At the DD-RSH-CAM, as a correction to r2SCAN level, the (010) facet of Mg3SeS2 in Cc, no. 9 shows a surface ionisation energy (DD-RSH-CAM) of 7.75 eV and a surface electron affinity (EA) from the DD-RSH-CAM hybrid functional of 2.67 eV.
At the r2SCAN level, ScAlGa in Cmcm, no. 63 (with the lattice vectors of ScAlSi) shows a mean nearest-neighbor separation of 2.640 Å and an average distance from the Ga site to its 9 nearest neighbors of 2.723 Å.
According to r2SCAN, Ba3Ag2Al7 in R-3m, no. 166 has a spectral position of the reflectivity minimum of 430 nm and a reflectance at the local minimum of the reflection spectrum of 54 %.
According to r2SCAN+SOC, Cs6Br3ClF2 in C2/m has a spin-splitting energy ΔE (VB) of 0.00 meV, a spin-splitting coefficient αVB of 0.00 eV Å, a spin splitting of the conduction band of 0.00 meV and a spin-splitting strength α in the conduction band of 0.00 eV Å.
According to r2SCAN, AgAuIn in I4mm, no. 107 has a plasma frequency ωp of 8.11 eV, a square root of the mean-square Fermi velocity of 13.0 ×10⁵ m/s, a ρ0 × λ of 10.0 ×10⁻¹⁶ Ω m², a min. plasma freq. of 7.80 eV, a highest plasma frequency ωp in any direction of 8.27 eV and a ρλ product along the best axis of 9.59 ×10⁻¹⁶ Ω m².
At the r2SCAN+D3(BJ) level, Ga2SeS in P3m1, no. 156 (uniaxial ε_[1-100] = +1.5%, ε⊥ = 0) shows a lowest optical-branch frequency at the BZ center (negative for an imaginary mode) of 19.15 cm⁻¹.
According to DD-r2SCANH, wurtzite ZnO in P6_3mc, no. 186 (under biaxial strain of -0.75% in the (10-10) plane) has a calculated E_gap of 3.35 eV. As measured, unstrained ZnO (P63mc) has a band gap of 3.2 eV (bulk).
At the r2SCAN level, TaCoNi4 in F-43m, no. 216 shows an imaginary part of the dielectric constant due to interband transitions at 0.5 eV of 107, an imaginary part of the dielectric constant due to interband transitions at 0.75 eV of 105, an imaginary part of the dielectric constant due to interband transitions at 1 eV of 62, an imaginary part of the dielectric constant due to interband transitions at 1.25 eV of 44, an imaginary part of the dielectric constant due to interband transitions at 1.5 eV of 38 and an imaginary part of the dielectric constant due to interband transitions at 2 eV of 22.
According to r2SCAN+U+rVV10, RbAgCoBr4 in P2_1/m, no. 11 has a NN Co–Br separation of 2.39 Å, a NN Ag–Br separation of 2.66 Å and a NN Rb–Br separation of 3.38 Å.
According to r2SCAN, Mg4InGaP2N8 in Pm, no. 6 has a calculated E_gap of 2.73 eV.
At the r2SCAN level, YNi2B2C in I4/mmm, no. 139 shows a λ of 0.75, a partial λ of the lowest three phonon branches relative to λ_tot of 41 %, a superconducting Tc of 8.6 K, an anisotropic Tc of 15 K, a Tc^McMillan of 9.7 K and an Allen–Dynes Tc of 10 K. When YNi2B2C (I4/mmm) is measured, the superconducting temperature is 15.6 K (point-contact Andreev reflection).
According to HSE06, the Y–vacancy complex (YHf–VO) in hafnon (HfSiO4) has a total magnetic moment in charge state +1 of 0 Bohr magnetons, a total magnetic moment in charge state -1 of 0 Bohr magnetons, a total magnetic moment in charge state -2 of 1 Bohr magnetons and a total magnetic moment in charge state -3 of 0 Bohr magnetons.
According to vdW-DF2, Li2PtSn in F-43m, no. 216 has a lowest optical-branch frequency at the BZ center (negative for an imaginary mode) of 102.8 cm⁻¹.
According to r2SCAN+U, MnCrF4 in P2_1/c, no. 14 has an average Bader volume of Mn of 10.2 Å3, an average Bader volume of Cr of 10.9 Å3 and an average Bader volume of F of 14.3 Å3.
According to r2SCAN with HSE06 band edges, a vacancy on the Si sublattice (VSi) in La3CuSiS7 in P6_3, no. 173 (in the growth limit that most favours this defect) (remark: further charges may be stable) has a formation energy E_f of the defect with charge -4 for a Fermi level at the top of the valence band of 8.60 eV.
At the PBEsol level, CuAl2 in I4/mmm, no. 139 shows an average volume per atom of 14.3 Å^3/atom. Experimentally, CuAl2 (I4/mcm) has a volume of 14.96 Å³/atom (diffraction).
According to r2SCAN+D3(BJ), AgAu3Ga4O8 in R-3m, no. 166 (with the lattice vectors of AgAu3In4O8) (remark: doubtful: the gap is so narrow that the bands may be crossed or inverted) has a calculated minimum direct band gap of 0.133 eV.
According to r2SCAN, Cu2Zn4Al in Cmmm, no. 65 has a plasma frequency ωp of 6.56 eV, a square root of the mean-square Fermi velocity of 10.6 ×10⁵ m/s, a ρ0 × λ of 13.1 ×10⁻¹⁶ Ω m², a min. plasma freq. of 6.07 eV, a highest plasma frequency ωp in any direction of 7.24 eV and a ρλ product along the best axis of 11.8 ×10⁻¹⁶ Ω m².
According to r2SCAN, EuSc(BO3)2 in R-3 has a mean atoms-in-molecules (AIM) charge on Eu of 2.20 e, a mean atoms-in-molecules (AIM) charge on Sc of 2.19 e, a mean atoms-in-molecules (AIM) charge on B of 2.41 e and a mean atoms-in-molecules (AIM) charge on O of -1.54 e.
At the PET-OMAD-S (machine-learned potential) level, Cu3ScAl2O6 in C2/m, no. 12 shows a Voigt–Reuss–Hill shear modulus of 72.98 GPa, a VRH-averaged elastic modulus E of 190.8 GPa, a frequency of the highest optical mode at Γ in the computed cell of 729.4 cm⁻¹, a mixing energy relative to CuAlO2 and CuScO2 in the R-3m structure of 29.35 meV per atom, a polycrystalline Poisson's ratio ν (Hill average) of 0.307 and an isotropic aggregate VP of 7.269 km s⁻¹.
According to r2SCAN, Ca3Pd4Si2 in C2/m, no. 12 has an orbital-resolved DOS at EF for Ca 3d (eV⁻¹ per Ca atom) of 0.29, an orbital-resolved DOS at EF for Pd 4d (eV⁻¹ per Pd atom) of 0.22 and an orbital-resolved DOS at EF for Si 3p (eV⁻¹ per Si atom) of 0.70.
According to r2SCAN shifted to the HSE06 gap, PaPuGe2O8 in I-4m2, no. 119 has a calculated offset of the absorption onset above the band gap of 0.05 eV, an E_onset (direct absorption, α = 10/μm) of 1.91 eV, an α at 589 nm (direct transitions only) of 2.9 per μm and an ideal solar cell efficiency for a 0.5 μm thick absorber with direct absorption only of 23.3 %.
According to r2SCAN+U, tetragonal perovskite KCrF3 has a ΔHf of -2.87 eV atom⁻¹.
At the r2SCAN level, cinnabar-type HgTe (remark: signs depend on the cell's orientation) shows a SHG coefficient d11 of -34.8 pm/V.
At the r2SCAN+rVV10 level, a 4H SiC(11-20)/AlGa3N4(010) [Cm] [wurtzite (11-20)] stack shows an ideal work of separation of 4.45 J/m2, a shortest interfacial contact distance of 1.79 Å and an interface dipole of 1.23 eV.
At the r2SCAN level, WMoCo6 in P-6m2 shows a ΔHf of 0.09 eV atom⁻¹.
According to HSE06, the (0001) facet of InSiTe in R-3m, no. 166 (Te termination above In, from the bulk band edges) has a surface ionisation energy of 5.02 eV.
At the r2SCAN level, FrCu3O2 in P-3m1 shows an E_hull of 0.0 meV per atom, a crystal density of 5.68 g cm⁻³ and a formation energy per atom including spin-orbit coupling of -0.800 eV atom⁻¹.
At the PBEsol level, InAl3P3As in Amm2, no. 38 (under 1 GPa pressure) (remark: without LO-TO splitting) shows a maximum zone-center phonon frequency (no LO-TO splitting) of 421 cm⁻¹.
At the PBEsol level, W2RuPt in P4/mmm, no. 123 (with the lattice vectors of W2RuNi) shows an elastic stiffness coefficient c33 of 727.2 GPa, an elastic stiffness coefficient c44 of 295.2 GPa, a polycrystalline Poisson's ratio ν (Hill average) of 0.285, an isotropic aggregate VP of 6.187 km s⁻¹, a vt (polycrystal) of 3.390 km s⁻¹ and an elastic-constant Debye temperature TD of 469.7 K.
At the r2SCAN+rVV10 level, BaRhAgSb2 in P4/nmm, no. 129 shows a Vzz at the Ba nucleus of 3.62 ×10²¹ V/m², an EFG asymmetry parameter η at the Ba site of 0.00, a magnitude of the Ba quadrupole coupling constant of 20.7 MHz, a maximum barium nuclear quadrupole resonance (NQR) frequency of 10.3 MHz, a Vzz at the Rh nucleus of -5.42 ×10²¹ V/m² and an EFG asymmetry parameter η at the Rh site of 0.00.
According to r2SCAN+U, Ni2Pd3O8 in R-3m, no. 166 (temperature: 300) (remark: without scattering by spins) has a largest eigenvalue of κ_lat (r2SCAN+U, phonon BTE, T = 300 K) of 18.54 W/m-K, a κl,avg (300 K, isotopically pure, BTE, r²SCAN+U) of 14.87 W/m-K, a κL along a at 300 K (BTE, r2SCAN+U) of 18.54 W/m-K, a lattice thermal conductivity along the b axis at 300 K (BTE, r2SCAN+U) of 18.54 W/m-K and a c-axis lattice thermal conductivity at 300 K from the Boltzmann transport equation with r2SCAN+U of 6.52 W/m-K.